| compound | symmetry | case | method | remark | result | observed |
|---|---|---|---|---|---|---|
| MgRh3Al2 | P-3m1, No. 164 | - | DFT-r2SCAN | - | g(E_F) 0.21 per eV per atom | - |
| V7O13 | P1 | - | r2SCAN+U | - | ratio of bulk modulus to shear modulus 2.01; longitudinal wave velocity 8.39 km/s; S-wave velocity V_S 4.59 km/s; mean acoustic wave velocity 5.12 km/s; Debye characteristic temperature 706 K; κ_ph,min 2.1 W/m·K | - |
| Zr3Rh2Cu | P4/mmm, No. 123 | - | DFT-r2SCAN | - | reflectivity (450 nm) 30 %; reflectivity (550 nm) 53 %; reflectivity (633 nm) 65 %; reflectivity (650 nm) 65 % | - |
| TiH2Se2 | C2/m, No. 12 | - | r2SCAN+rVV10 | - | reflectivity (450 nm) 23 %; reflectivity (550 nm) 22 %; reflectivity (633 nm) 39 %; reflectivity (650 nm) 42 % | - |
| EuH2 | Pnma, No. 62 | (001)-oriented surface, 10.4 Å film | DFT-HSE06 | - | calculated energy band gap 1.4 eV | bulk EuH2 (Pnma): band gap 1.85 eV (optical absorption) |
| Fr5PaSe5 | C2/m | - | r2SCAN+rVV10 | - | distance to the convex hull 26 meV/atom; calculated density 6.30 g/cc; formation enthalpy with spin-orbit coupling -1.396 eV atom⁻¹ | - |
| Li2PbSiSe4 | Cm, No. 8 | - | DFT-r2SCAN | - | 6s orbital population per Pb atom (occupied states) 1.9; band center ε_6s − E_VBM of occupied Pb states -7.39 eV; 6p orbital population per Pb atom (occupied states) 1.5; 3p orbital population per Si atom (occupied states) 2.3; 4p orbital population per Se atom (occupied states) 4.8; band center ε_4p − E_VBM of occupied Se states -2.05 eV | - |
| wurtzite BeTe | P63mc | electrons | r2SCAN with spin–orbit coupling | - | Seebeck coefficient α for a doping density of 1e+18/cm³ at 900 K -744 uV/K; Seebeck coefficient α for a doping density of 1e+19/cm³ at 900 K -546 uV/K; Seebeck coefficient α for a doping density of 1e+20/cm³ at 900 K -350 uV/K; Seebeck coefficient α for a doping density of 1e+21/cm³ at 900 K -168 uV/K | - |
| SrCa5Mg6 | Cmmm, No. 65 | - | DFT-r2SCAN | - | Drude plasma energy ħΩ_p 4.91 eV; root-mean-square Fermi velocity 6.14 ×10⁵ m/s; λ × ρ_0 13.5 ×10⁻¹⁶ Ω m²; plasma frequency along the direction where it is lowest 4.60 eV; highest plasma frequency ω_p in any direction 5.20 eV; resistivity–mean free path product along the best axis 12.2 ×10⁻¹⁶ Ω m² | - |
| zinc blende AlAs | - | - | r2SCAN0 | without LO-TO splitting | top zone-centre optical mode 367 cm⁻¹ | highest zone-centre phonon 363 cm⁻¹ (zinc blende, Raman) |
| SnBiSbTe4 | P2/m | sheet, 1 layer | LAK | - | effective mass of electrons 0.10 m_0 | - |
| AgZn2InTe4 | I-42m | - | r2SCAN+rVV10 and r2SCAN | - | Fröhlich coupling constant α for electrons 0.194; electron polaron binding energy 4.4 meV; polaron-renormalized electron effective mass 0.096 m_0; hole polaron coupling constant (Froehlich alpha) 0.399; stabilisation energy of the hole polaron 9.0 meV; m_pol (holes) 0.41 m_0 | - |